Lu2B4O8(C2O4) (space group P-1, #2) | G0W0 with the Bethe-Salpeter equation (from r2SCAN) | theoretical optical gap by G0W0 and the Bethe-Salpeter equation 4.10 eV | energy of the lowest direct exciton by G0W0 and the Bethe-Salpeter equation 4.12 eV | theoretical binding energy of the exciton that the optical gap counts 2.55 eV
CsK2Ho(PO4)2 (space group P-3m1, #164) | G0W0 with the Bethe-Salpeter equation (from r2SCAN) (remark: estimated for the indirect exciton, with the direct one at 7.56 eV; 4f levels left out) | theoretical optical gap by G0W0 and the Bethe-Salpeter equation 7.40 eV
ordered Ba0.25Ca0.75B4O7 (space group Pm, #6) | G0W0 with the Bethe-Salpeter equation (from r2SCAN) | theoretical optical gap by G0W0 and the Bethe-Salpeter equation 9.45 eV | theoretical binding energy of the exciton that the optical gap counts 1.13 eV
KNaLiP (space group F-43m) | G0W0 with the Wannier-Mott model (from r2SCAN) (remark: with the Wannier-Mott model standing in for that equation) | theoretical optical gap by G0W0 and the Bethe-Salpeter equation 2.88 eV
RbBa2(N3)5 (space group P2/c, #13) | G0W0 with the Bethe-Salpeter equation (from r2SCAN) | theoretical optical gap by G0W0 and the Bethe-Salpeter equation 4.54 eV | energy of the lowest direct exciton by G0W0 and the Bethe-Salpeter equation 4.62 eV | theoretical binding energy of the exciton that the optical gap counts 2.40 eV
Na2HgSiS4 (space group I-4, #82) | G0W0 with the Bethe-Salpeter equation (from r2SCAN) (remark: estimated for the indirect exciton, with the direct one at 3.66 eV) | theoretical optical gap by G0W0 and the Bethe-Salpeter equation 3.41 eV
Ca(SeH)Br (space group P63mc, #186) | G0W0 with the Bethe-Salpeter equation (from r2SCAN) | theoretical optical gap by G0W0 and the Bethe-Salpeter equation 4.95 eV | energy of the lowest direct exciton by G0W0 and the Bethe-Salpeter equation 4.95 eV | theoretical binding energy of the exciton that the optical gap counts 0.83 eV
RbKO (space group Pnma, #62) | G0W0 with the Bethe-Salpeter equation (from r2SCAN) | theoretical optical gap by G0W0 and the Bethe-Salpeter equation 3.94 eV | energy of the lowest direct exciton by G0W0 and the Bethe-Salpeter equation 3.94 eV | theoretical binding energy of the exciton that the optical gap counts 0.46 eV
cesium sodium indium chloride (Cs2NaInCl6) (space group Fm-3m, #225) | G0W0 with the Bethe-Salpeter equation (from r2SCAN) | theoretical optical gap by G0W0 and the Bethe-Salpeter equation 5.19 eV | energy of the lowest direct exciton by G0W0 and the Bethe-Salpeter equation 5.19 eV | theoretical binding energy of the exciton that the optical gap counts 1.04 eV; vs experimental value: optical gap = 4.9 eV (powder, UV-vis absorption)
orthorhombic perovskite calcium titanate | G0W0 with the Bethe-Salpeter equation (from r2SCAN) | theoretical optical gap by G0W0 and the Bethe-Salpeter equation 3.82 eV | energy of the lowest direct exciton by G0W0 and the Bethe-Salpeter equation 3.82 eV | theoretical binding energy of the exciton that the optical gap counts 0.42 eV; vs experimental value: band gap = 3.4 eV (ceramic, approximate)
3.65 Å phase (MgSi(OH)6) (space group P21, #4) | G0W0 with the Bethe-Salpeter equation (from r2SCAN) (remark: estimated for the indirect exciton, with the direct one at 8.79 eV) | theoretical optical gap by G0W0 and the Bethe-Salpeter equation 8.68 eV
SrHfSeS2 (space group Pnma) | G0W0 with the Wannier-Mott model (from r2SCAN) (remark: with the binding by the Wannier-Mott model) | theoretical optical gap by G0W0 and the Bethe-Salpeter equation 1.49 eV
InWO3F3 (space group R3, #146) | G0W0 with the Bethe-Salpeter equation (from r2SCAN) (remark: estimated for the indirect exciton, with the direct one at 4.53 eV) | theoretical optical gap by G0W0 and the Bethe-Salpeter equation 4.25 eV
phoenicochroite (basic lead chromate) | G0W0 with the Bethe-Salpeter equation (from r2SCAN) (remark: estimated for the indirect exciton, with the direct one at 2.97 eV) | theoretical optical gap by G0W0 and the Bethe-Salpeter equation 2.74 eV; vs experimental value: Pb2CrO5 (C2/m): band gap = 2.2 eV (film, spectral photoconductivity)
Sr2BN2Cl (space group Pnma, #62) | G0W0 with the Bethe-Salpeter equation (from r2SCAN) (remark: estimated for the indirect exciton, with the direct one at 4.29 eV) | theoretical optical gap by G0W0 and the Bethe-Salpeter equation 4.12 eV
Cs2HBr (space group Pmma) | G0W0 with the Bethe-Salpeter equation (from r2SCAN) | theoretical optical gap by G0W0 and the Bethe-Salpeter equation 4.61 eV | energy of the lowest direct exciton by G0W0 and the Bethe-Salpeter equation 4.64 eV | theoretical binding energy of the exciton that the optical gap counts 0.91 eV